Calculated properties

With r2SCAN meta-GGA, we obtain for monoclinic ThAs8O18 (C2/c, #15) a volume of 15.3 A^3/atom. Experiment gives ThAs8O18 (C2/c) a volume of 15.02 Å³/atom (293 K, diffraction).
Calculations on Na2TlPSe4 (I-42m) (on the lattice of Na2TlPS4) with optPBE-vdW yield an effective mass of electrons of 1.61 m0.
Calculations on hexagonal La4Pt3Te (P63/mmc, #194) with r2SCAN meta-GGA yield a ħω_p of 1.25 eV, a vF,rms of 3.13 ×10⁵ m/s, a ρ0 × λ of 110 ×10⁻¹⁶ Ω m², a ħω_p,min of 1.10 eV, a maximum plasma frequency of 1.51 eV and a ρ0λ along the best axis of 92.4 ×10⁻¹⁶ Ω m².
With r2SCAN meta-GGA, we obtain for orthorhombic BaPdGa4 (Pmma, #51) a reflectance (λ = 450 nm) of 62 %, a reflectance (λ = 550 nm) of 59 %, a reflectance (λ = 633 nm) of 55 % and a reflectance (λ = 650 nm) of 56 %.
Calculations on ScHf5Co6 (Cmmm) with r2SCAN meta-GGA yield a DOS at the Fermi level of 0.36 per eV per atom.
Calculations on a Mn substitutional on Rh (Mn_Rh) (site 1 of 2) in hexagonal Rh3Co13 (P-6m2, #187) (1 in 9) with r2SCAN meta-GGA yield a DOS near EF (about ±0.4 eV) of 0.792 states/eV per atom, a spin polarization around the Fermi energy of -63.61 %, a total spin moment ms of the cell of 83.8 Bohr magnetons and a max. atomic spin moment ms of 3.558 Bohr magnetons.
Calculations on PtVO4 (C2/m) with r2SCAN+U (remark: the magnetic order is undecided) yield a magnetic moment per atom of 0.00 μB/atom.
Calculations on monoclinic KAgAcScSe4 (P2/m, #10) with GGA-PBEsol yield a volume of 26.3 A^3/atom.
Calculations on orthorhombic SmCoGa4 (Cmcm, #63) with r2SCAN meta-GGA yield an interband ε2 averaged over 800–2500 nm of 40.
Calculations on the (100) surface of tetragonal Ni2Pd3 (I4/mmm, #139) with r2SCAN meta-GGA yield a surface energy σ of 1.57 J m-2.
With r2SCAN meta-GGA, we obtain for orthorhombic NbCrCo (Imma, #74) (at 12 GPa) a d_max from Cr to its first coordination shell of 2.368 Å and a volume change of -4.338 %.
Calculations on Li3Cu2HP4O14 (P-1) with r2SCAN+U yield a minimum H–O interatomic distance of 1.19 Å, a minimum P–O interatomic distance of 1.50 Å, a minimum Li–O interatomic distance of 1.90 Å and a minimum Cu–O interatomic distance of 1.93 Å.
Calculations on the Nb3Si2 (100)/Si3Ge (110) [diamond structure (100)] interface with r2SCAN+rVV10 yield a shortest interatomic distance across the interface of 2.31 Å and an interfacial dipole of -1.07 eV.
With r2SCAN meta-GGA, we obtain for TiNb3Al2C2 (P3m1) an interband ε2 averaged over 800–2500 nm of 28.
Calculations on tetragonal LaRh2SnGe (P4/nmm, #129) with r2SCAN meta-GGA yield a Bader volume averaged over La sites of 21.3 Å^3, a Bader volume averaged over Rh sites of 20.9 Å^3, a Bader volume averaged over Sn sites of 20.3 Å^3 and a Bader volume averaged over Ge sites of 16.6 Å^3.
With r2SCAN meta-GGA, we obtain for Mg4MnPd15 (P4/mmm) a DOS at the Fermi level of 0.89 per eV per atom.
Calculations on amorphous In20Ge12As9Te59 with r2SCAN+rVV10 (remark: a learned potential made the glass) yield a volumetric mass density of 5.593 g cm⁻³, a Young's modulus E of 25.2 GPa, a mean coordination number ⟨r⟩ of 3.01, a bond length (mean) of 2.776 Å and a formation energy of -0.125 eV per atom.
With r2SCAN+rVV10, we obtain for the Nb2O5 (100)/Rb2O (111) interface a work of separation of 0.53 J m-2, a shortest interatomic distance across the interface of 2.82 Å and an interfacial dipole of 3.24 eV.
Calculations on (Hf0.52Zr0.31Si0.17)O2 glass with r2SCAN+rVV10 (remark: a learned potential made the glass) yield a volumetric mass density of 6.952 g cm⁻³, a Young's modulus E of 123.698 GPa, an average coordination number of the cations of 5.960, a bond length (mean) of 2.057 Å and a formation energy of -3.562 eV per atom.
Calculations on tetragonal Nd2Bi (I4/mmm, #139) with r2SCAN+rVV10 yield an average Bader charge of Nd of 0.91 e and an average Bader charge of Bi of -1.81 e.
With r2SCAN meta-GGA, we obtain for tetragonal ThNiAs (I41md, #109) a Bader volume averaged over Th sites of 22.2 Å^3, a Bader volume averaged over Ni sites of 15.6 Å^3 and a Bader volume averaged over As sites of 21.2 Å^3.
Calculations on V6Mo5Pt (Immm) with r2SCAN meta-GGA yield an unscreened plasma energy of the conduction electrons of 4.60 eV, a lowest unscreened intraband plasma energy over electric-field directions of 4.42 eV, an energy of the lowest plasmon mode of 11.26 eV, a −ε′/ε″ (633 nm) of 0.19, a solar absorptance of an opaque sample of 33 % and a T_vis of a 10 nm film of 15 %.
Calculations on holes in orthorhombic SnO (Cmce, #64) with r2SCAN + SOC yield a S (600 K, doping 1e+18 cm⁻³) of 664 uV/K, a S (600 K, doping 1e+19 cm⁻³) of 467 uV/K, a S (600 K, doping 1e+20 cm⁻³) of 276 uV/K and a S (600 K, doping 1e+21 cm⁻³) of 123 uV/K.
Calculations on tetragonal Ru2NiCuAl2 (P4mm, #99) (at 10 GPa) with GGA-PBEsol yield a DOS near EF (about ±0.4 eV) of 0.810 states/eV per atom.